Calculated properties

| compound | space group | case | functional | result | experimental value |
|---|---|---|---|---|---|
| Ni-substituted CuGa2 (1 of 7 Cu sites) | - | - | r²SCAN | relative formation volume ΔVf/V_elements -9.25 %; formation enthalpy -0.114 eV/atom; energy above competing phases 0.0041 eV/atom | - |
| AlCuAg2Te4 | I-4, tetragonal | - | r²SCAN+rVV10 | E_above_hull 63 meV/atom; E_coh 3.20 eV per atom; N(EF) 0.77 per eV per atom; bare Sommerfeld coefficient 14.48 mJ/(mol K²); crystal density 5.89 g/cm3; formation energy per atom including spin-orbit coupling -0.171 eV per atom | - |
| W13Nb3 | Amm2, orthorhombic | - | r²SCAN | E_above_hull 11 meV/atom; E_coh 7.72 eV per atom; N(EF) 0.38 per eV per atom; bare Sommerfeld coefficient 14.4 mJ/(mol K²); crystal density 17.06 g/cm3; formation energy per atom including spin-orbit coupling -0.036 eV per atom | - |
| Ba3In2Sn3 | Cmcm | - | r²SCAN | E_above_hull 43 meV/atom; E_coh 3.28 eV per atom; N(EF) 0.23 per eV per atom; bare Sommerfeld coefficient 4.32 mJ/(mol K²); crystal density 5.90 g/cm3; formation energy per atom including spin-orbit coupling -0.699 eV per atom | - |
| MnCa6P5 | P6_3/mcm, hexagonal | - | r²SCAN+rVV10 | E_above_hull 117 meV/atom; E_coh 4.04 eV per atom; N(EF) 0.27 per eV per atom; bare Sommerfeld coefficient 7.8 mJ/(mol K²); crystal density 2.31 g/cm3 | - |
| Ru8La3B6 | Fmmm, orthorhombic | - | r²SCAN | E_above_hull 42 meV/atom; E_coh 6.32 eV per atom; N(EF) 0.70 per eV per atom; bare Sommerfeld coefficient 28.0 mJ/(mol K²); crystal density 8.98 g/cm3 | Sommerfeld coefficient = 49 mJ/(mol K²) (from 1.92 to 10 K, from the heat capacity, on a polycrystal) |
| ordered CoAl0.5In0.5 | P-3m1, trigonal | - | PBEsol+DMFT | Sommerfeld coefficient γ 6.408 mJ/(mol K²) | - |
| NiPtBi2 | P-3m1 | - | r²SCAN | E_above_hull 75 meV/atom; E_coh 3.86 eV per atom; N(EF) 0.53 per eV per atom; bare Sommerfeld coefficient 5.00 mJ/(mol K²); crystal density 13.19 g/cm3; formation energy per atom including spin-orbit coupling -0.043 eV per atom | - |
| Ru6Ge2Si | P-62m, hexagonal | - | PBEsol+DMFT | Sommerfeld coefficient γ 32.355 mJ/(mol K²) | - |
| IrNi2Zr | Pmmn, orthorhombic | - | r²SCAN | E_above_hull 39 meV/atom; E_coh 6.05 eV per atom; N(EF) 0.66 per eV per atom; bare Sommerfeld coefficient 6.24 mJ/(mol K²); crystal density 11.89 g/cm3; formation energy per atom including spin-orbit coupling -0.520 eV per atom | - |
| SrCo2Ge2 | I4/mmm | - | PBEsol+DMFT | Sommerfeld coefficient γ 6.110 mJ/(mol K²) | - |
| TiCo2Si2 | I4/mmm, tetragonal | - | PBEsol+DMFT | Sommerfeld coefficient γ 7.750 mJ/(mol K²) | - |
| PdVTi2N | P4/mmm, tetragonal | - | r²SCAN | E_above_hull 17 meV/atom; E_coh 5.61 eV per atom; N(EF) 0.34 per eV per atom; bare Sommerfeld coefficient 3.95 mJ/(mol K²); crystal density 6.68 g/cm3 | - |
| ZnNiLa4 | F-43m, cubic | - | r²SCAN | E_above_hull 22 meV/atom; E_coh 3.85 eV per atom; N(EF) 0.85 per eV per atom; bare Sommerfeld coefficient 12.00 mJ/(mol K²); crystal density 6.68 g/cm3 | - |
| PbAu2P2 | Cmcm, orthorhombic | - | r²SCAN | E_above_hull 0.0 meV/atom; E_coh 3.47 eV per atom; N(EF) 0.34 per eV per atom; bare Sommerfeld coefficient 4.05 mJ/(mol K²); crystal density 10.41 g/cm3; formation energy per atom including spin-orbit coupling -0.176 eV per atom | - |
| AlTiNi2 | Fm-3m, cubic | - | r²SCAN | Cv(50 K) 20.8 J/(mol K); Cv(100 K) 52.8 J/(mol K); Cv(200 K) 82.0 J/(mol K); Cv(298 K) 90.8 J/(mol K); Cv(600 K) 97.6 J/(mol K); Cv(1000 K) 98.8 J/(mol K) | - |
| Ti5Si3 | P63/mcm | - | r²SCAN | Cv(50 K) 16.8 J/(mol K); Cv(100 K) 74.4 J/(mol K); Cv(200 K) 146.4 J/(mol K); Cv(298 K) 172.0 J/(mol K); Cv(600 K) 192.0 J/(mol K); Cv(1000 K) 196.8 J/(mol K) | heat capacity = 187 J/(mol K) (298.15 K) |
| Pt2Mg3Y | Pmc2_1, orthorhombic | - | r²SCAN | E_above_hull 1 meV/atom; E_coh 4.31 eV per atom; N(EF) 0.45 per eV per atom; bare Sommerfeld coefficient 6.36 mJ/(mol K²); crystal density 7.70 g/cm3; formation energy per atom including spin-orbit coupling -0.851 eV per atom | - |
| Ni2Hf3Si4 | C2/m, monoclinic | - | r²SCAN | E_above_hull 26 meV/atom; E_coh 6.02 eV per atom; N(EF) 0.31 per eV per atom; bare Sommerfeld coefficient 6.66 mJ/(mol K²); crystal density 9.49 g/cm3; formation energy per atom including spin-orbit coupling -0.793 eV per atom | - |
| CoIr2Ru2(11-20) surface | R3m, rhombohedral | 5.3 Å thin film | PBEsol+DMFT | Sommerfeld coefficient γ 34.490 mJ/(mol K²) | - |
| Ca2CuRuO6 | P21/c | - | r²SCAN | Cv(50 K) 22 J/(mol K); Cv(100 K) 78 J/(mol K); Cv(200 K) 160 J/(mol K); Cv(298 K) 199 J/(mol K); Cv(600 K) 235 J/(mol K); Cv(1000 K) 244 J/(mol K) | - |
| Ni4TaP2(001) surface | P4_2/mnm, tetragonal | 7.0 Å thin film | PBEsol+DMFT | Sommerfeld coefficient γ 15.512 mJ/(mol K²) | - |
| YFeI | P-3m1 | on the lattice of YGaI | PBEsol+DMFT | Sommerfeld coefficient γ 18.168 mJ/(mol K²) | - |
| InV3 | Cmcm, orthorhombic | - | PBEsol+DMFT | Sommerfeld coefficient γ 10.844 mJ/(mol K²) | - |
| Ba2Rh5As4 | Fmmm | - | r²SCAN | E_above_hull 99 meV/atom; E_coh 4.64 eV per atom; N(EF) 0.51 per eV per atom; bare Sommerfeld coefficient 13.1 mJ/(mol K²); crystal density 8.17 g/cm3 | - |
| LaScIr4 | F-43m | - | r²SCAN | E_above_hull 89 meV/atom; E_coh 6.80 eV per atom; N(EF) 0.47 per eV per atom; bare Sommerfeld coefficient 6.66 mJ/(mol K²); crystal density 14.71 g/cm3; formation energy per atom including spin-orbit coupling -0.731 eV per atom | - |
| Ag3PtSr4 | Pmm2, orthorhombic | - | r²SCAN | E_above_hull 9 meV/atom; E_coh 3.13 eV per atom; N(EF) 0.49 per eV per atom; bare Sommerfeld coefficient 9.36 mJ/(mol K²); crystal density 5.99 g/cm3; formation energy per atom including spin-orbit coupling -0.430 eV per atom | - |
| Bi3InPd4Ba2 | P-4m2, tetragonal | - | r²SCAN+rVV10 | E_above_hull 47 meV/atom; E_coh 3.95 eV per atom; N(EF) 0.56 per eV per atom; bare Sommerfeld coefficient 13.3 mJ/(mol K²); crystal density 9.39 g/cm3; formation energy per atom including spin-orbit coupling -0.670 eV per atom | - |
| BaAg6Bi2 | P4/mmm | - | r²SCAN+rVV10 | E_above_hull 66 meV/atom; E_coh 3.13 eV per atom; N(EF) 0.32 per eV per atom; bare Sommerfeld coefficient 6.66 mJ/(mol K²); crystal density 9.24 g/cm3; formation energy per atom including spin-orbit coupling -0.200 eV per atom | - |
| RuFeHf2 | P4/mmm, tetragonal | - | r²SCAN | E_above_hull 45 meV/atom; E_coh 6.40 eV per atom; N(EF) 0.27 per eV per atom; bare Sommerfeld coefficient 2.56 mJ/(mol K²); crystal density 13.14 g/cm3; formation energy per atom including spin-orbit coupling -0.494 eV per atom | - |
| CoZrSi3 | Cmmm, orthorhombic | - | r²SCAN | E_above_hull 17 meV/atom; E_coh 5.50 eV per atom; N(EF) 0.30 per eV per atom; bare Sommerfeld coefficient 3.55 mJ/(mol K²); crystal density 5.24 g/cm3 | - |
| ZnCu2Sr5 | I4/mcm, tetragonal | - | r²SCAN | E_above_hull 39 meV/atom; E_coh 2.33 eV per atom; N(EF) 0.58 per eV per atom; bare Sommerfeld coefficient 11.04 mJ/(mol K²); crystal density 3.85 g/cm3 | - |